HSE06+BSE predicts that hcp argon (P6_3/mmc) has a binding energy of the lowest direct exciton of 2.438 eV, an energy of the lowest bright exciton of 7.762 eV and a refractive index at 589 nm with excitons of 1.384. In experiments on Ar (solid, Fm-3m), the exciton binding energy is 2.36 eV (depends on the exciton model applied) and the refractive index is 1.29 (at 488 nm, 60 K).
HSE06+BSE gives LiNbO3-type lithium tantalate (+4.5% biaxial strain in the (0001) plane) a binding energy of the lowest direct exciton of 0.598 eV, an energy of the lowest bright exciton of 4.693 eV and a refractive index at 589 nm with excitons of 2.302. In the lab, unstrained LiTaO3 (R3c) shows a refractive index of 2.175 (single crystal, at 589 nm).
G0W0+BSE predicts that LiNa2Se3 (Cm) has a binding energy of the lowest direct exciton of 0.529 eV and an energy of the lowest bright exciton of 2.495 eV.
G0W0+BSE gives ScLi2O6Cl (R-3) a binding energy of the lowest direct exciton of 1.398 eV and a refractive index at 589 nm with excitons of 1.973.
HSE06+BSE predicts that carbon diselenide (CSe2) (P4_2/mnm) has a binding energy of the lowest direct exciton of 2.209 eV and an energy of the lowest bright exciton of 2.604 eV.
HSE06+BSE gives S (P3221) (+2.4% shear strain between [1-100] and [11-20]) a binding energy of the lowest direct exciton of 0.762 eV, an energy of the lowest bright exciton of 2.982 eV and a refractive index at 589 nm with excitons of 2.611. Experiment gives unstrained S (α, orthorhombic, Fddd) a refractive index of 2.0377 (at 589 nm, orthorhombic).
G0W0+BSE gives InCu2TlCl6 (R-3) (at 4 GPa) a binding energy of the lowest direct exciton of 0.688 eV, an energy of the lowest bright exciton of 3.348 eV and a refractive index at 589 nm with excitons of 2.040.
G0W0+BSE gives wolframite-type magnesium tungstate (P2/c) (+1% biaxial strain in the (001) plane, other dimensions held) a binding energy of the lowest direct exciton of 1.111 eV, an energy of the lowest bright exciton of 4.474 eV and a refractive index at 589 nm with excitons of 2.128. In experiments on unstrained MgWO4 (P2/c), the refractive index is 2.167 (at 1064 nm, greatest principal value, prisms).